Calculated properties

Na2BaTiO4 (I-42m) was studied in r2SCAN meta-GGA, where its constant-volume specific heat capacity at 298 K equals 0.549 J/g·K. VOF3 (Pc) was studied in r²SCAN+rVV10, where its F_vib including zero-point energy at 50 K equals 69 meV/atom, its F_vib including zero-point energy at 100 K equals 66 meV/atom, its F_vib including zero-point energy at 200 K equals 55 meV/atom, its F_vib including zero-point energy at 298 K equals 37 meV/atom, its F_vib including zero-point energy at 600 K equals -56 meV/atom and its F_vib including zero-point energy at 1000 K equals -233 meV/atom. Within AM05, Cr6IrRh (Pm-3) is found to have an average DOS within approximately ±0.2 eV of the Fermi level of 1.556 states/eV per atom. The Br_Se defect in LaSeF (P6_3/mmc) (in the growth regime where the defect forms most readily) was studied in r²SCAN with HSE06 band edges (remark: further charges may be stable), where its E_form (EF at midgap) equals -1.02 eV. largely disordered TiZn on top of a-HfO2, interfacial oxygen 4.5 nm⁻² was studied in r2SCAN meta-GGA (remark: a learned potential made the glass; this method failed its lab check), where its effective workfunction Φ_eff equals 3.836 eV. MgCd2Se2S (Cmc21) was studied in r²SCAN and r²SCAN+rVV10 (remark: signs depend on the cell's orientation), where its electronic part of the linear electro-optic coefficient r33 equals -1.77 pm/V, its electronic part of the linear electro-optic coefficient r42 equals 0.94 pm/V, its electronic part of the linear electro-optic coefficient r23 equals 0.96 pm/V, its electronic part of the linear electro-optic coefficient r13 equals 0.91 pm/V and its electronic part of the linear electro-optic coefficient r51 equals 0.89 pm/V. Within r²SCAN+rVV10 and r²SCAN, YInSe3 (R3m) is found to have a maximum thickness-shear electromechanical coupling coefficient k² of 5.5 %, a largest thin-film piezoelectric coefficient e31,f of 0.24 C/m² and a maximum energy harvesting figure of merit of 0.55 GPa. Within r2SCAN meta-GGA, Na2MgSiO4 (Pna21) is found to have a one-dimensional rms displacement of Na atoms at 0 K of 0.067 Å, a one-dimensional rms displacement of Mg atoms at 0 K of 0.050 Å, a one-dimensional rms displacement of Si atoms at 0 K of 0.043 Å and a one-dimensional rms displacement of O atoms at 0 K of 0.060 Å. Within r2SCAN meta-GGA, BaSrSi4O4N4 (P1) is found to have a modulus of rigidity of 52.6 GPa, an elastic modulus of 134 GPa, a lateral contraction ratio ν of 0.28, a theoretical density of 4.05 g cm⁻³, a bulk modulus B of 92.3 GPa and a universal anisotropy index A^U of 3.4. Within r2SCAN meta-GGA, CaPd2Sn2 (C2/m) is found to have an unscreened Drude ħω_p of 4.84 eV, a minimum principal-axis bare plasma energy ħω_p,min of 4.30 eV, a lowest volume plasmon energy Ep of 11.37 eV, a plasmonic FOM (−Re ε/Im ε) at 633 nm of 0.38, an αs (opaque sample) of 41 % and a fraction of daylight transmitted by a 10-nm-thick film of 35 %. MgZrIrPt (I-4m2) was studied in r2SCAN meta-GGA, where its single-crystal elastic constant C11 equals 248 GPa, its single-crystal elastic constant C12 equals 130 GPa, its single-crystal elastic constant C13 equals 151 GPa, its single-crystal elastic constant C33 equals 265 GPa, its single-crystal elastic constant C44 equals 94.7 GPa and its single-crystal elastic constant C66 equals 102 GPa. Within r2SCAN meta-GGA, SrPt5Ge3 (Cmcm) is found to have an unscreened Drude ħω_p of 3.15 eV, a minimum principal-axis bare plasma energy ħω_p,min of 2.40 eV, a lowest volume plasmon energy Ep of 14.20 eV, a plasmonic FOM (−Re ε/Im ε) at 633 nm of 0.01, an αs (opaque sample) of 46 % and a fraction of daylight transmitted by a 10-nm-thick film of 27 %. Within r2SCAN meta-GGA, wöhlerite (Na2Ca4ZrNbSi4O17F) is found to have a K0 of 106 GPa. Within r2SCAN meta-GGA, WMo4Al (C2/m) is found to have an unscreened Drude ħω_p of 3.61 eV, a minimum principal-axis bare plasma energy ħω_p,min of 3.42 eV, a lowest volume plasmon energy Ep of 23.56 eV, an αs (opaque sample) of 39 %, a fraction of daylight transmitted by a 10-nm-thick film of 13 % and a hyperbolic window width of 0.00 eV. Within DD-RSH-CAM, the Si_N defect in wurtzite-derived Mg2PN3 (8b position, fractional coordinates 0.14, 0.2, 0.55) (remark: further charges may be stable) is found to have a triple donor level (3+/2+) above Ev of 1.15 eV, a triple donor level (3+/2+) below Ec of 4.87 eV, a double donor level (2+/1+) above Ev of 1.86 eV, a double donor level (2+/1+) below Ec of 4.15 eV, a donor level (1+/0) above Ev of 2.03 eV and a donor level (1+/0) below Ec of 3.99 eV. The 1s core orbital of nitrogen in Ag3NSeO3 (R3c) (reference: TiN, in space group 225) was studied in r2SCAN meta-GGA, where its VBM-referenced binding energy (BE) equals 396.81 eV, its ΔBE equals -0.36 eV, its ΔBE (initial-state contribution) equals -1.02 eV and its final-state contribution to the CLS equals 0.67 eV. Within r2SCAN meta-GGA, Sc5GaGe2 (I4/mcm) is found to have a calculated electronic band gap of 0.00 eV. A (001)-oriented surface of MgGaN (P4/nmm) (outermost layer Mg, subsurface N) was studied in r2SCAN meta-GGA, where its E_surf equals 1.18 J/m². Cs3Pb2NpS6 (C2/m) was studied in r²SCAN+rVV10, where its spacing between the uppermost valence band and the next one of like spin equals 0.15 eV. Within r2SCAN meta-GGA, SrSi6N8 (Imm2) is found to have a frequency-pressure slope of the highest phonon mode of 2.8 cm-1/GPa, a mode gamma of the highest-energy phonon of 0.40, a smallest Gruneisen parameter of phonon modes at 50 cm-1 and above of -0.12 and a K0 of 161 GPa. The V_S defect in Na2Cu2ZrS4 (C2/m) (4i site at (0.2, 0, 0.2), under the growth conditions most favorable for the defect) was studied in r²SCAN with HSE06 band edges (remark: further charges may be stable), where its formation energy at the VBM for charge state +2 equals 0.95 eV and its formation energy at the VBM for charge state 0 equals 2.24 eV. NdPd2Sn2 (I4/mmm) (-3% strain applied along the [100] axis) was studied in HSE06 hybrid DFT, where its magnetization M equals 0.63 μB per atom. Within r²SCANh, Mg8Ga15AlSi8As32 (I-4) is found to have a magnetization M of 0.00 μB per atom. Within HSE06 hybrid DFT, Ga3AlN2As2 (Pmm2) is found to have a calculated electronic band gap of 0.00 eV. Within r2SCAN meta-GGA, Sc3NiZn2 (P4/mmm) is found to have a ħω_p of 4.8 eV, a ⟨v_F²⟩^(1/2) of 0.48 ×10⁶ m/s, a sum of the spin-up and spin-down DOS at the Fermi energy of 0.68 per eV per atom, an electron–phonon coupling constant λ of 0.47, an electron–phonon transport coupling constant λtr of 0.54 and a λtr-weighted median phonon energy of 10 meV. Within r²SCAN+rVV10, Ca2CdSb2 (Pm) is found to have a magnetization M of 0.00 μB per atom. Within PBEsol+SOC, rutile VO2 (P42/mnm) is found to have a magnetization M of 0.33 μB per atom. B20 MnSi (under 5 GPa pressure) was studied in SevenNet-0 (machine-learned potential), where its V/N equals 11.3 Å3/atom. Measurements on MnSi (P213) at ambient pressure find a volume of 11.82 Å³/atom (diffraction). Within MACE-MPA-0+D3(BJ) (machine-learned potential), Sc2MoN4 (Fddd) is found to have a V/N of 12.8 Å3/atom. Within r²SCAN+rVV10, BaCu2SnSeS3 (P1) (calculated at 300 K) is found to have a lattice thermal conductivity κL of an individual 100 nm crystallite along the a axis of 0.94 W/(m·K), a b-axis lattice thermal conductivity of a single 100 nm grain of 0.71 W/(m·K) and a lattice contribution to the thermal conductivity along c within one grain of size 100 nm of 1.1 W/(m·K). The Se 3d core level of W3MoSe8 (P-6m2) (reference: 2H-NbSe2, in space group 194) was studied in r2SCAN meta-GGA, where its VBM-referenced binding energy (BE) equals 54.15 eV, its ΔBE equals 1.05 eV, its ΔBE (initial-state contribution) equals 0.64 eV and its final-state contribution to the CLS equals 0.41 eV. Na2Ga2O2SeS (Pm) was studied in r²SCAN shifted to the HSE06 gap, where its direct-transition absorption onset at α = 1 × 10⁴ cm⁻¹ equals 3.62 eV, its calculated absorption onset relative to the band gap equals 0.11 eV, its direct-transition absorption onset at α = 10 × 10⁴ cm⁻¹ equals 4.48 eV, its direct contribution to the absorption coefficient at 589 nm equals 0.00 per μm and its ideal solar cell efficiency for a 0.5 μm thick absorber with direct absorption only equals 0.8 %.